Task: estimate the PBE+D3(BJ) result for SiC (P3m1, no. 156) ((0001) biaxial strain, ε_∥ = +1.5%, ε_⊥ = 0).
Answer: E_strained − E_unstrained 8.250 meV atom⁻¹ and mean biaxial stress (tension positive) 8.001 GPa

Q: What does r2SCAN+rVV10 give for Sn2SiSF6 (P1, no. 1)?
A: The formation energy from the elements is -2.49 eV atom⁻¹.

Task: estimate the Band-to-band tunnelling model with HSE06 gap and PBE momentum matrix elements result for a 2H-AlGaN2 drift region with a thickness of 20 µm and a doping level of 4 × 10¹⁵ cm⁻³.
Answer: tunneling current density at breakdown (log10) -18.7 A/cm²

Task: estimate the r2SCAN+rVV10 result for Zn2MnGa2N5 (P1).
Answer: volumetric mass density 5.87 g/cc, signed distance to the hull of all other phases (positive above) 69 meV atom⁻¹ and crystal binding energy relative to isolated atoms 4.06 eV atom⁻¹

Q: What does DFT (PBEsol) give for TiRhCuAl (P4mm, no. 99) (remark: without LO-TO splitting)?
A: The top zone-centre optical mode is 327 cm⁻¹.

Q: What does PET-OMAD-S (machine-learned potential) give for B1 LiH?
A: The V/N is 7.8 Å3/atom.
Experimentally, it has a volume of 8.45 Å³/atom (diffraction).

Q: What does r2SCAN+U give for NaTiF4 (P2_1/c, no. 14)?
A: The maximum altermagnetic spin splitting is 0.01 eV and the stabilization energy of the best altermagnetic state over the best non-altermagnetic state is 0.0 meV per magnetic atom.

Task: estimate the r2SCAN+rVV10 result for the (0001) face of La2TeCl2 (R-3m, no. 166).
Answer: surface formation energy 0.11 J/m^2

Q: What does HSE06 hybrid DFT give for Cs2CuInCl6 (I4/mmm, no. 139)?
A: The theoretical minimum direct band gap is 1.34 eV.

Q: What does the Hubbard-I limit (on PBEsol, with multiplets scaled as the lanthanides' are) give for UNBr (P4/nmm, no. 129)?
A: The valence state of the f-block ion (Hubbard-I limit) is 4 and the valence-band-to-f charge-transfer energy in the Hubbard-I approximation is 1.9 eV.

Q: What does DFT (PBE) give for ordered Hg0.5Zn0.5S (P3m1, no. 156)?
A: The formation energy from the elements is -0.46 eV atom⁻¹.

Q: What does DFT (PBE) give for LiMgCl3 (Cmc2_1, no. 36)?
A: The theoretical minimum direct band gap is 4.97 eV.